DFT results

antiperovskite Mn₃SnN (space group Pm-3m, cubic) / r²SCAN / unscreened Drude plasma energy 2.70 eV / lowest-energy plasmon 15.56 eV / LSPR quality factor −ε′/ε″ (λ = 633 nm) 0.09 / solar-weighted absorptance of an optically thick sample 45 % / visible light transmittance of a 10 nm film 29 % / mean imaginary part of the interband dielectric function from 800 to 2500 nm 39
Ga₃Al₂P₃Sb₂ (space group Imm2, orthorhombic), biaxial ε_∥ = -1%, (001) plane / GGA-PBEsol / lowest optical phonon frequency at Γ (imaginary shown as negative) 43.64 cm⁻¹
LaTaRu₂ (space group P4/mmm, tetragonal) / r²SCAN / orbital-resolved DOS at E_F for La 5d (eV⁻¹ per La atom) 0.83 / orbital-resolved DOS at E_F for La 4f (eV⁻¹ per La atom) 0.15 / orbital-resolved DOS at E_F for Ta 5d (eV⁻¹ per Ta atom) 0.60 / orbital-resolved DOS at E_F for Ru 4d (eV⁻¹ per Ru atom) 0.54
Ag2FeSnSe4 (space group Pmn21) / r²SCAN+rVV10 / phonon free energy at 50 K 22 meV atom⁻¹ / phonon free energy at 100 K 15 meV atom⁻¹ / phonon free energy at 200 K -13 meV atom⁻¹ / phonon free energy at 298 K -52 meV atom⁻¹ / phonon free energy at 600 K -216 meV atom⁻¹ / phonon free energy at 1000 K -493 meV atom⁻¹
yttrium scandate (space group Ibca, orthorhombic), neutral yttrium vacancy, lattice site 8d, (x, y, z) = (0.25, 0.03, 0), μ_Y at the Y-rich limit / r²SCAN / defect formation energy 13.03 eV
FeIr₅ (space group Cmmm, orthorhombic) / r²SCAN, with independent particles / k_film(193 nm) 2.00 / index of refraction of the film at 193 nm 0.98
CaGeTe₂ (space group Fd-3m, cubic) / PET-OMAD-S (machine-learned potential) / volume 28.9 Å^3/atom
TaNbMn₄ (space group P-3m1, trigonal) / r²SCAN / Ta 5d PDOS per atom integrated over occupied states 4.1 / tantalum 5d band centre (filled states only, Fermi level at zero) -2.16 eV / Nb 4d PDOS per atom integrated over occupied states 4.4 / niobium 4d band centre (filled states only, Fermi level at zero) -2.01 eV / Mn 3d PDOS per atom integrated over occupied states 5.7 / manganese 3d band centre (filled states only, Fermi level at zero) -2.83 eV
MgYNi₂Si₂ (space group P-3m1, trigonal), (10-10) slab, slab thickness = 10.5 Å / r²SCAN / surface formation energy 2.09 J/m^2
CrPd2Pt (space group P4/mmm) / r²SCAN / rigidity modulus 68.9 GPa / Young's modulus 184 GPa / Poisson's ratio ν 0.34 / mass per unit volume 12.9 g cm⁻³ / K 188 GPa / universal anisotropy factor A_U 0.70
Cu4AgZn2 (space group Immm) / r²SCAN / nearest-neighbour Cu–Cu distance 2.46 Å / d_NN(Cu–Zn) 2.57 Å / d_NN(Cu–Ag) 2.59 Å
Ba₂NiF₆ (space group I4/mmm, tetragonal), (0 0 1) slab, F termination above Ba, from the bulk band edges / r²SCAN+U / valence band maximum below the vacuum level 6.72 eV
Rb₂InP₂S₇ (space group C2/m, monoclinic) / HSE / calculated VBM–CBM gap 2.96 eV [experimental value: Rb2InP2S7 (alpha, monoclinic P2_1/n, P21/c): band gap = 3.23 eV (powder, 300 K, UV-vis diffuse reflectance)]
Ti₄TaPd₃ (space group Pmmm, orthorhombic) / r²SCAN (remark: metallic, and in good metals electrons carry most of the heat) / Pugh's ductility index (B/G) 3.34 / longitudinal sound velocity 4.99 km s⁻¹ / shear wave velocity 2.31 km s⁻¹ / average elastic wave velocity v_m 2.60 km s⁻¹ / θ_D 307 K / theoretical minimum κ_L 0.84 W/m-K
Zr3CoZn (space group P4/mmm) / r²SCAN (remark: the magnetic order is undecided) / site magnetic moment (max.) 1.58 Bohr magnetons / spontaneous magnetization 0.00 T / absolute DOS spin polarization at E_F 0.00 % / E(lowest non-FM order) − E(FM) -1 meV per magnetic atom
SrZn₂(AsO₄)₂ (space group P2₁/c, monoclinic), arsenic vacancy, on the 4e position, fractional coordinates 0.45, 0.7, 0.06 / r²SCAN with HSE06 band edges / trap level E_t − E_v (-3/-5) 4.82 eV / trap depth E_c − E_t (-3/-5) 0.25 eV
PtRhAl₂ (space group I4/mmm, tetragonal) / GGA-PBEsol / Debye characteristic temperature from elastic data 397.7 K
AgTa₂F₁₁ (space group Ibam, orthorhombic) / r²SCAN / V_zz(Ag) -2.00 ×10²¹ V/m² / asymmetry parameter of the electric field gradient at Ag 0.08 / V_zz(Ta) 46.4 ×10²¹ V/m² / asymmetry parameter of the electric field gradient at Ta 0.56 / absolute value of eQV_zz/h at the tantalum nucleus 3558 MHz / highest NQR transition frequency for Ta 737 MHz
Co₄GeSi (space group P4/mmm, tetragonal), at the lattice parameters of Pt₄GeSi / r²SCAN / average nearest-neighbor distance ⟨d_NN⟩ 2.475 Å / average distance from the Co site to its 4 nearest neighbors 2.507 Å
Sr₂Sb₂S₅ (space group Ima2, orthorhombic) / HSE / calculated direct band gap 1.24 eV / calculated E_g (with SOC) 1.11 eV / calculated min. direct gap (incl. SOC) 1.13 eV
HfMoN (space group P3m1, trigonal), neutral hafnium vacancy, 27-atom cell, chemical potentials of the pure elements / GGA-PBEsol / defect formation energy 3.87 eV
Cs2SrCo3F12 (space group C2/m) / HSE / calculated direct band gap 1.50 eV
SrCl₂(111) (Fm-3m)/Li₂O(111) (Fm-3m) / r²SCAN+rVV10 with HSE06 band edges / valence band step from Li₂O to SrCl₂ -2.74 eV / conduction band step from Li₂O to SrCl₂ -2.76 eV
LaPtCrO₆ (space group P-31c, trigonal) / HSE / calculated VBM–CBM gap 1.01 eV
YCuSe₂ (space group C2/m, monoclinic), substitutional magnesium impurity at the copper site / r²SCAN with HSE06 band edges / trap level E_t − E_v (+1/0) 1.91 eV / trap depth E_c − E_t (+1/0) 0.06 eV
Rb₂Y₂Te₃Se (space group P3m1, trigonal) / r²SCAN+rVV10 / hull distance 14 meV atom⁻¹ / cohesive energy 4.31 eV/atom / mass per unit volume 4.81 g cm⁻³ / E_form (SOC) -1.735 eV/atom
Bi on top of GaSb(100) / r²SCAN with HSE06 band edges (remark: this method failed a lab check: a barrier's change between two contacts on one III–V crystal; this method failed a lab check: a barrier's change between two nitrides or other such compounds on Si or Ge) / electron Schottky barrier 0.36 eV / hole Schottky barrier 0.18 eV [experimental value: Bi on GaSb: Schottky barrier for electrons = 0.2 eV (300 K, n-type, highest reported value)]
double perovskite LiLa₂MoO₆ / r²SCAN+U / formation enthalpy -3.03 eV/atom
RbPaS₃ (space group Pm-3m, cubic), substitutional chlorine impurity at the sulfur site, growth conditions giving the lowest defect formation energy / r²SCAN+rVV10 with HSE06 band edges / formation energy in the +1 charge state with the Fermi level at the valence band maximum -0.56 eV / formation energy in the 0 charge state with the Fermi level at the valence band maximum 1.04 eV
K₃TlU₂Te₆ (space group C2/m, monoclinic) / r²SCAN+rVV10 / d_NN(U–Te) 2.92 Å / d_NN(Tl–Te) 3.36 Å / d_NN(K–Te) 3.39 Å
chalcopyrite silver indium selenide (space group I-42d, tetragonal), biaxial ε_∥ = +1.5%, (110) plane / optPBE-vdW / lowest optical phonon frequency at Γ (imaginary shown as negative) 22.75 cm⁻¹
zirconium silicon sulfide (space group P4/nmm, tetragonal) / SCAN / elastic tensor component C33 210 GPa / elastic tensor component C44 91.5 GPa / elastic tensor component C66 130 GPa